Calculated properties

At the DFT-r2SCAN level, Cs4Ag2F13 [Cmmm] shows a volume of 19.5 Å³ per atom.

According to r2SCAN+rVV10, FeAgSe2 [Pna2_1] has a volume of 23.7 Å³ per atom.

According to DFT-PBEsol, WTiN [I4_1md] has a volume of 11.7 Å³ per atom.

According to PET-OMAD-S (machine-learned potential), Nowotny–Juza ZnLiP has a volume of 15.2 Å³ per atom. Experiment gives it a volume of 16.08 Å³/atom (diffraction).

At the DFT-r2SCAN level, TiPbS2 [R-3m] shows a volume of 22.4 Å³ per atom.

At the r2SCAN+rVV10 level, NaSrPo3 [Cmcm] shows a volume of 34.9 Å³ per atom.

According to DFT-r2SCAN, Ra2ReTcO6 [Fm-3m] has a volume of 13.6 Å³ per atom.

According to DFT-r2SCAN, Cu8KSe2 [Cmmm] has a volume of 15.7 Å³ per atom.